Computed values

r2SCAN+U gives cubic Cu3NaO4 in Pm-3n, #223 a volume of 10.0 Å³ per atom.
r2SCAN meta-GGA predicts that tetragonal ClLaS in P4/nmm, #129 has a volume of 27.4 Å³ per atom. Experimentally, ClLaS (Pbcm) has a volume of 28.01 Å³/atom (diffraction).
MEAM (force field) predicts that V5Co in Cmmm (+1.5% biaxial strain in the (001) plane) has a volume of 13.2 Å³ per atom.
r2SCAN meta-GGA gives rhombohedral Co12InN3Zn3 in R-3m, #166 a volume of 10.8 Å³ per atom.
r2SCAN meta-GGA predicts that V10Ge7 in P-31m has a volume of 14.1 Å³ per atom.
BEEF-vdW predicts that orthorhombic Ga3W in Pmm2, #25 has a volume of 16.0 Å³ per atom.
r2SCAN meta-GGA gives orthorhombic CrRu5Ti6 in Immm, #71 a volume of 14.4 Å³ per atom.
HSE12s predicts that V3CoIr2 in C2/m has a volume of 12.8 Å³ per atom.
r2SCAN meta-GGA predicts that ZrPdSn in F-43m has a volume of 21.4 Å³ per atom. When it is measured, the volume is 21.05 Å³/atom (diffraction).
vdW-DF-cx gives cubic AsMgZr3 in Pm-3m, #221 a volume of 25.2 Å³ per atom.
r2SCAN+U predicts that monoclinic NbO4Pu in C2/c, #15 has a volume of 13.2 Å³ per atom.
PET-OMAD-S (machine-learned potential) gives tetragonal Si4TaZr5 in P4/m, #83 a volume of 17.7 Å³ per atom.